Y₆PTe₃Se₂ (C2/m)
functional: r2SCAN+rVV10
ρλ along the worst axis: 59.6 ×10⁻¹⁶ Ω m²

K4Pa3TaN8 (R-3m)
functional: r2SCAN shifted to the HSE06 gap+SOC
static index of refraction (electronic only): 2.43
ε_inf: 5.92
refractive index n (λ = 589 nm): 2.60
double refraction at long wavelengths: 0.446
Δn(589 nm): 0.563
E_onset (direct absorption, α = 1/μm): 2.72 eV

1L-HfS₂ on a Mo(110) electrode
functional: r2SCAN+rVV10
remark: the sheet didn't stay whole
unrelaxed work of adhesion: 2.277 J/m^2
interfacial separation d_int: 2.041 angstrom
contact work function: 4.615 eV
vacuum level shift on adding the 2D layer: 0.268 eV

C₂₂H₂₈Cl₆O₂Sn₂ (P1̄)
functional: r2SCAN+rVV10
electric field gradient (EFG) V_zz at tin nuclei: -24.1 ×10²¹ V/m²
electric field gradient asymmetry η at the tin nucleus: 0.27
electric field gradient (EFG) V_zz at oxygen nuclei: -18.1 ×10²¹ V/m²
electric field gradient asymmetry η at the oxygen nucleus: 0.70
absolute value of eQV_zz/h at the oxygen nucleus: 11.2 MHz
frequency of the uppermost O NQR line: 3.12 MHz

Hf2Nb3BeGeSi2 (Pnma)
functional: a learned potential, on a structure that the potential relaxed and DFT didn't
MLIP-relaxed volume (no DFT relaxation): 16.08 Å³/atom
formation energy from a machine-learning potential on its own relaxed structure without DFT relaxation: -0.717 eV/atom
machine-learned force field energy above the hull of competing phases (MLFF-optimised geometry, not optimised by DFT): 8 meV per atom

ZrCu₂RbCsSe₄ (P2)
functional: r2SCAN+rVV10 shifted to the HSE06 gap
refractive index along c* at a wavelength of 589 nm: 2.39
index of refraction for b-polarized light (589 nm): 2.57
index of refraction for a-polarized light (589 nm): 2.57

ZnTa2O6 (P321)
functional: r2SCAN
square root of the per-axis mean-square displacement (MSD) of Zn at 0 K: 0.042 angstrom
square root of the per-axis mean-square displacement (MSD) of Ta at 0 K: 0.027 angstrom
square root of the per-axis mean-square displacement (MSD) of O at 0 K: 0.053 angstrom

Ge2P2S6 (Pc)
functional: r2SCAN
remark: signs depend on the cell's orientation
SHG coefficient d11: 18.2 pm/V
SHG coefficient d12: 8.62 pm/V
SHG coefficient d33: 8.55 pm/V
SHG coefficient d13: 5.10 pm/V
SHG coefficient d31: 3.82 pm/V
SHG coefficient d32: 2.75 pm/V

KErO2 (R-3m), K vacancy
functional: r2SCAN with HSE06 band edges
remark: further charges may be stable
N_unpaired (q = 0): 1
N_unpaired (q = -1): 0.00

InZnTi₂ (P4/mmm)
functional: r2SCAN
absolute value of eQV_zz/h at the zinc nucleus: 17.9 MHz
frequency of the uppermost Zn NQR line: 5.38 MHz
electric field gradient (EFG) V_zz at indium nuclei: -13.8 ×10²¹ V/m²
electric field gradient asymmetry η at the indium nucleus: 0.00
absolute value of eQV_zz/h at the indium nucleus: 258 MHz
frequency of the uppermost In NQR line: 43.0 MHz

Ru₂Mn₂Ti₂ZrHf (P4̄m2)
functional: SevenNet-l3i5 (machine-learned potential)
Hill shear modulus: 26.33 GPa
polycrystalline Young's modulus (Hill): 75.47 GPa
single-crystal elastic constant C11: 222.1 GPa
single-crystal elastic constant C12: 192.6 GPa
single-crystal elastic constant C13: 150.0 GPa
single-crystal elastic constant C33: 264.4 GPa

HgCd3Te4 (P-43m)
functional: r2SCAN+rVV10
bulk elastic modulus: 43 GPa

ScRhIn (Cmcm)
functional: r2SCAN
electric field gradient (EFG) V_zz at scandium nuclei: -0.87 ×10²¹ V/m²
electric field gradient asymmetry η at the scandium nucleus: 0.36
absolute value of eQV_zz/h at the scandium nucleus: 4.65 MHz
frequency of the uppermost Sc NQR line: 0.983 MHz
electric field gradient (EFG) V_zz at rhodium nuclei: -0.87 ×10²¹ V/m²
electric field gradient asymmetry η at the rhodium nucleus: 0.74

PtCu₂AgO₄ (Pnnm)
functional: r2SCAN
theoretical electronic band gap: 0.0 eV

chromium monosulfide (CrS) (P6₃/mmc), ε_biax = -1.2% in the (0001) plane
functional: LDA
cell volume per atom: 12 Å³/atom
measured: unstrained CrS (P63/mmc): volume 14.81 Å³/atom (diffraction)

In₂AgCu₂MgY₃ (Amm2)
functional: r2SCAN
unscreened Drude plasma frequency ħω_p: 3.66 eV
minimum principal-axis bare plasma energy ħω_p,min: 2.70 eV
lowest bulk plasmon energy: 12.12 eV
LSPR quality factor −ε′/ε″ (λ = 633 nm): 0.10
solar absorptance of an opaque sample: 42 %
light transmittance τ_v of a 10 nm layer: 26 %

AlNi₄PdP (P4/mmm)
functional: r2SCAN+rVV10
electronic DOS in a window of about ±0.2 eV centered on the Fermi energy: 0.169 states/eV per atom

CuV2F12 (P-1)
functional: r2SCAN+U+rVV10
electric field gradient (EFG) V_zz at copper nuclei: -25.5 ×10²¹ V/m²
electric field gradient asymmetry η at the copper nucleus: 0.24
absolute value of eQV_zz/h at the copper nucleus: 135 MHz
frequency of the uppermost Cu NQR line: 68.4 MHz
electric field gradient (EFG) V_zz at vanadium nuclei: -3.39 ×10²¹ V/m²
electric field gradient asymmetry η at the vanadium nucleus: 0.32

FeTaB₃ (Cmcm)
functional: r2SCAN+SOC
μ_orb of Fe (spins ∥ [1 0.03 0]): 0.044 μB
tantalum orbital moment m_orb for S ∥ c: 0.001 μB
iron orbital moment m_orb for S ∥ c: 0.039 μB

RuCa₆O₈ (Fm3̄m)
functional: r2SCAN
B/G: 1.60
longitudinal sound velocity v_L: 7.48 km/s
transverse sound velocity: 4.36 km/s
Debye sound velocity v_D: 4.84 km/s
Debye temperature (Θ_D): 598 K
minimum lattice thermal conductivity κ_min: 1.6 W m⁻¹ K⁻¹

a-Se-As-Sn (25 at.% As and 7 at.% Sn, balance Se)
functional: r2SCAN+rVV10
remark: a learned potential made the glass
density: 4.51 g cm⁻³

Al₃Pd₁₂Nb (P4/mmm)
functional: r2SCAN
unscreened Drude plasma frequency ħω_p: 3.36 eV
minimum principal-axis bare plasma energy ħω_p,min: 2.41 eV
LSPR quality factor −ε′/ε″ (λ = 633 nm): 0.09
solar absorptance of an opaque sample: 38 %
light transmittance τ_v of a 10 nm layer: 14 %
width of the hyperbolic frequency range: 0.00 eV

TiBaAs₂O₈ (P3̄), Sn_As, substituted fraction x = 1/6
functional: r2SCAN+D3(BJ)-ATM
net spin magnetization integrated over the cell: 1 μB
maximum local spin moment: 0.611 μB

AlGa₃Ir₄La₂ (P4̄m2)
functional: r2SCAN
electric field gradient (EFG) V_zz at aluminum nuclei: -0.30 ×10²¹ V/m²
electric field gradient asymmetry η at the aluminum nucleus: 0.00